Formula; Space group; Case; Method; Mean atomic volume [Å³/atom]; expt.
zinc-blende Sn0.5Ge0.5; -; -; GFN1-xTB (tight binding); 28.3; -
TmNaS2; #166; -; r2SCAN; 21.8; volume = 21.88 Å³/atom (293 K, diffraction)
CdYCsSe3; #63; -; r2SCAN+rVV10; 31.1; volume = 30.91 Å³/atom (153 K, diffraction)
BaGa2Ge2; I4/mmm; -; r2SCAN+rVV10; 23.2; -
V2MnCdO6; #51; -; PBE+U; 16.1; -
ScCuO3; #194; -; r2SCAN+rVV10; 10.7; -
vanadium(II) fluoride (VF2); #141; -; r2SCAN; 15.2; VF2 (P42/mnm): volume = 12.44 Å³/atom (diffraction)
Ca3SbCl9; #221; -; r2SCAN+rVV10; 23.9; -
ordered AlSb0.75P0.25; #215; -; PET-OMat-S (machine-learned potential); 27.6; -
ordered BeTe0.5S0.5; #115; -; PBE; 18.4; -
InZnSbTe; #31; -; r2SCAN+rVV10; 31.4; -
CdCl2-type CdBr2; R-3m; +3% uniaxial strain along [11-20]; PET-OMat-S+D3(BJ) (machine-learned potential); 29.6; -
half-Heusler PtMgSb; #216; -; LDA; 20.1; -
CmHfTa3C5; #160; -; r2SCAN; 12.2; -
ordered In0.5Ga0.5N; #160; -; LDA; 13.2; -
SrNaSb; #62; -; r2SCAN+rVV10; 31.6; -
hcp Y; P63/mmc; -; CHGNet 0.3.0 (machine-learned potential); 32.9; volume = 33.01 Å³/atom (diffraction)
ordered PbS0.5Se0.5; #156; -; PBE; 29.6; -
B2 CoAl; Pm-3m; -; PBEsol; 11.2; -
body-centered cubic molybdenum; -; under an applied pressure of 10 GPa; AM05; 14.7; Mo (Im-3m) at ambient pressure: volume = 15.58 Å³/atom (diffraction)
Zn2CaSb2; #164; under an applied pressure of 1.5 GPa; PET-MAD-S 1.6 (machine-learned potential); 24.7; Zn2CaSb2 (P-3m1) at ambient pressure: volume = 25.50 Å³/atom (diffraction)
TiCu3AgSe4; #215; -; r2SCAN+rVV10; 21.0; -
Be4O13S3; #219; -; r2SCAN+rVV10; 14.5; -
AlNbN2; #156; -; r2SCAN; 12.0; -